Q: What does HSE06 give for tetragonal PtSi₂Zr₂ (P4/mbm) (remark: doubtful: it includes the strain energy of another functional's geometry)?
A: The formation energy is -1.16 eV/atom.

Task: estimate the r2SCAN+rVV10 result for LuPd (100) [Pm3̄m]/Ir₄Si₅ (001) [P2₁/m].
Answer: work of separation 3.37 J/m², shortest distance across 2.56 Å and contact potential -0.68 eV

Task: estimate the r2SCAN+rVV10 result for Cr2ZrO8 (P-3m1).
Answer: formation energy -2.29 eV/atom

Q: What does r2SCAN give for hexagonal Al₂C (P6₃/mmc)?
A: The energy above hull is 101 meV/atom, the cohesive energy is 5.00 eV/atom and the density is 2.78 g/cm³.

Task: estimate the PBEsol+DMFT result for tetragonal La₂O₂PdSb₂Zn (P4̄m2).
Answer: calculated band gap 0.00 eV

Task: estimate the r2SCAN result for orthorhombic AgIn₃LaPt₂Y₂ (Amm2).
Answer: elastic constant (C44) 41.5 GPa, elastic constant (C55) 56.8 GPa and elastic constant (C66) 46.1 GPa

Task: estimate the r2SCAN result for SrRh3Cu2 (P6/mmm).
Answer: mean Bader charge (Sr) 1.39 e, mean Bader charge (Rh) -0.46 e and mean Bader charge (Cu) -0.01 e

Task: estimate the r2SCAN+rVV10 result for C15H22O3 (P1).
Answer: bulk modulus 12 GPa

Task: estimate the r2SCAN result for cubic ordered Mg₀.₁₂₅Zn₀.₈₇₅Se (F4̄3m).
Answer: bulk over shear modulus 2.27, longitudinal sound speed 4.47 km/s, transverse sound speed 2.35 km/s, mean sound speed 2.63 km/s, Debye temperature 275 K and minimum lattice thermal conductivity 0.63 W/(m K)

Q: What does r2SCAN+U give for triclinic FeLiMo₂O₈ (P1̄)?
A: The Neel temperature is 14 K, the mean field temperature is 30 K, the Curie Weiss temperature is -36 K, the magnon bandwidth is 3.2 meV, the fastest magnon speed is 1.7 km/s and the slowest magnon speed is 0.51 km/s.

Q: What does r2SCAN give for orthorhombic Fe₂IrNi (Pmmm)?
A: The permittivity at 633 nm (ε1) is 3.4 and the permittivity at 633 nm (ε2) is 47.

Task: estimate the r2SCAN+rVV10 result for the (10-10) surface of Sc4GeN3 (P63/mmc).
Answer: work function 2.87 eV

Q: What does PBEsol give for t-lanthanum niobate?
A: The calculated widest gap near the Fermi level is 4.143 eV and the calculated gap between filled and empty levels is 4.143 eV.
Measurements on LaNbO4 (monoclinic fergusonite, C2/c) find a band gap of 4.35 eV (powder, UV-vis diffuse reflectance).

Task: estimate the r2SCAN+U result for rhombohedral CaMn₂O₆Zr (R3).
Answer: shear modulus 66.3 GPa, Young's modulus 173 GPa, Poisson ratio 0.30, density 4.82 g/cm³, hydrostatic bulk modulus 136 GPa and universal anisotropy index 0.32

Q: What does r2SCAN give for GdRh3 (P63/mmc)?
A: The states at the Fermi level per eV per atom of its element (Gd 5d) is 0.30, the states at the Fermi level per eV per atom of its element (Gd 4f) is 0.022 and the states at the Fermi level per eV per atom of its element (Rh 4d) is 0.89.

Q: What does r2SCAN+rVV10 give for monoclinic AuBa₂Bi₂ (C2/m)?
A: The electrons per atom (filled shells, Bi 6p) is 4.4 and the band centre from the Fermi level (filled shells, Bi 6p) is -2.10 eV.

Task: estimate the r2SCAN+rVV10 shifted to the HSE06 gap result for monoclinic Br₂LaS₂Sb (P2₁/c).
Answer: refractive index at long wavelengths 2.40, electronic permittivity 5.74, refractive index at 589 nm 2.55, birefringence at long wavelengths 0.054, birefringence at 589 nm 0.072 and Abbe number 12

Q: What does r2SCAN give for rhombohedral Ba₃Ir₂O₉ (R3̄c)?
A: The vibrational free energy (50 K) is 57 meV/atom, the vibrational free energy (100 K) is 54 meV/atom, the vibrational free energy (200 K) is 41 meV/atom, the vibrational free energy (298 K) is 19 meV/atom, the vibrational free energy (600 K) is -86 meV/atom and the vibrational free energy (1000 K) is -281 meV/atom.

Q: What does r2SCAN give for hexagonal B₃Ru₂ (P6₃/mmc)?
A: The superconducting temperature at other mu star (0.10) is 0.00 K and the superconducting temperature at other mu star (0.16) is 0.00 K.

Task: estimate the DD-r2SCANH with spin-orbit coupling result for K2HgCl4 (Cmmm).
Answer: calculated band gap 5.91 eV

Task: estimate the r2SCAN result for SrNi2Sn (P63/mmc).
Answer: calculated band gap 0.00 eV

Task: estimate the r2SCAN result for orthorhombic Cu₂MgS₂Se₂Si (Fmm2).
Answer: strongest infrared line 462 cm-1, strongest infrared line's intensity 631 km/mol, total infrared intensity 2280 km/mol and highest polar longitudinal frequency 494 cm-1

Q: What does r2SCAN+rVV10 with HSE06 band edges give for a Nd atom occupying a Ge lattice site in rhombohedral ordered GeTe₀.₅Se₀.₅ (R3m) (3a position (0, 0, 0.17), optimal growth conditions for forming this defect) (remark: further charges may be stable)?
A: The formation energy with Fermi level at valence band top (charge +1) is 1.60 eV, the formation energy with Fermi level at valence band top (charge -1) is 1.79 eV and the formation energy with Fermi level at valence band top (charge -3) is 2.27 eV.

Task: estimate the r2SCAN shifted to the HSE06 gap result for tetragonal AlCuMg₁₄O₁₆ (P4/mmm).
Answer: refractive index at 589 nm (across c) 1.72 and refractive index at 589 nm (along c) 1.73